Calculated properties

1. Gd3Ir7B2 in R-3m: r2SCAN shear modulus 84 GPa, E 225 GPa
2. PrRuSi in P4/nmm: PBE shear modulus 48 GPa, E 119 GPa
3. matlockite-type samarium oxychloride: r²SCAN+rVV10 shear modulus 44 GPa, E 114 GPa
4. zincblende boron phosphide: r2SCAN shear modulus 174 GPa, E 388 GPa [observed: shear modulus = 136 GPa, Young's modulus = 362 GPa (polycrystal, nanoindentation)]
5. Si in Cmmm, no spin: r2SCAN shear modulus 58 GPa, E 145 GPa [observed: Si (Fd-3m): shear modulus = 64.1 GPa, Young's modulus = 161 GPa (polycrystal, approximate value)]
6. NbW8Mn in R3m, no spin: r2SCAN shear modulus 141 GPa, E 366 GPa
7. KCd3InO5 in R3m: r2SCAN shear modulus 33 GPa, E 91 GPa
8. K2HfAs2 in Ibam: r²SCAN+rVV10 shear modulus 9 GPa, E 24 GPa
9. ZrZn in Pm-3m: PBE shear modulus 48 GPa, E 124 GPa
10. MgSc2Se4 in Imma: r2SCAN shear modulus 37 GPa, E 92 GPa
11. PbHgF6 in Amm2: r2SCAN shear modulus 26 GPa, E 70 GPa
12. Ta4MoOs3 in Im-3m: PBE shear modulus 89.3 GPa, E 242 GPa
13. beta-manganese dioxide: PBE shear modulus 103 GPa, E 269 GPa
14. LuPdIn in P-62m: r2SCAN shear modulus 32 GPa, E 88 GPa
15. RuPo2 in Pnnm: r²SCAN+rVV10 shear modulus 58 GPa, E 146 GPa
16. SnF3 in Fm-3m: r2SCAN shear modulus 15 GPa, E 42 GPa
17. La5Zn14 in Cmmm: PBE shear modulus 18.4 GPa, E 50 GPa
18. SrBiVO5 in P-1: r2SCAN shear modulus 26.7 GPa, E 66 GPa
19. WReB2 in I41md: r2SCAN shear modulus 151 GPa, E 399 GPa
20. Cs2In3Sb3Te in Cm: r²SCAN+rVV10 shear modulus 10 GPa, E 26 GPa
21. KNbV2O8 in Pnma: r²SCAN+rVV10 shear modulus 21 GPa, E 53 GPa
22. K2AgAuO4 in Amm2: r2SCAN shear modulus 17 GPa, E 43 GPa
23. La2CeO5 in R-3m: r2SCAN shear modulus 54 GPa, E 143 GPa
24. GdAu6Si2 in I4/mmm: PBE shear modulus 27.8 GPa, E 77 GPa
25. Co3Ni2Be5 in P4/mmm, no spin: r2SCAN shear modulus 138 GPa, E 338 GPa
26. chalcopyrite GaAlN2: PBE shear modulus 111 GPa, E 276 GPa
27. YAu8 in I4/mmm: r2SCAN shear modulus 16 GPa, E 46 GPa
28. HoZrS2 in R-3m: PBE shear modulus 50 GPa, E 132 GPa
29. HfNi3Au2 in R3m: r2SCAN shear modulus 79 GPa, E 208 GPa
30. K2AgAs in Cmcm: r²SCAN+rVV10 shear modulus 13 GPa, E 33 GPa
31. B2 MgAg in Pm-3m: PBE shear modulus 28 GPa, E 74 GPa
32. Ta3Nb3Sn2 in R-3: PBE shear modulus 20 GPa, E 58 GPa